DFT results

compound  symmetry  method  remark  result  measured
V2Si2O7  P-1  r2SCAN+U  -  largest site-resolved magnetic moment 1.55 μ_B; magnetization 0.00 T; min(E_non-FM) − E_FM -4 meV per magnetic atom  -
orthorhombic Ca3Mn2O7  Cmc2_1, No. 36  r2SCAN+U  -  largest site-resolved magnetic moment 2.52 μ_B; magnetization 0.00 T; min(E_non-FM) − E_FM -25 meV per magnetic atom  -
Mn2TaSe6  C2/m  r2SCAN+rVV10  -  largest site-resolved magnetic moment 3.50 μ_B; magnetization 0.40 T; spin polarization ratio at the Fermi energy (absolute value) 77 %; min(E_non-FM) − E_FM 19 meV per magnetic atom  -
YCoGa3Ge  I4/mmm  r²SCAN  the magnetic order is undecided  largest site-resolved magnetic moment 0.95 μ_B; magnetization 0.08 T; spin polarization ratio at the Fermi energy (absolute value) 4 %; min(E_non-FM) − E_FM 2 meV per magnetic atom  -
Ti3VMn2C  Fd-3m  r²SCAN  -  largest site-resolved magnetic moment 2.89 μ_B; magnetization 0.27 T; spin polarization ratio at the Fermi energy (absolute value) 30 %  -
manganese distannide  I4/mcm, No. 140  r²SCAN  -  largest site-resolved magnetic moment 3.58 μ_B; magnetization 0.00 T; spin polarization ratio at the Fermi energy (absolute value) 0.00 %; min(E_non-FM) − E_FM -78 meV per magnetic atom  ordered moment 2.33 μB (for Mn, neutron diffraction)
Cu6Mn13Al5Te24  C222, No. 21  r2SCAN+rVV10  -  largest site-resolved magnetic moment 4.32 μ_B; magnetization 0.03 T; spin polarization ratio at the Fermi energy (absolute value) 99 %; min(E_non-FM) − E_FM -84 meV per magnetic atom  -
GaMo3N5  Pna21  r²SCAN  -  largest site-resolved magnetic moment 0.81 μ_B; magnetization 0.00 T; spin polarization ratio at the Fermi energy (absolute value) 0.00 %; min(E_non-FM) − E_FM -84 meV per magnetic atom  -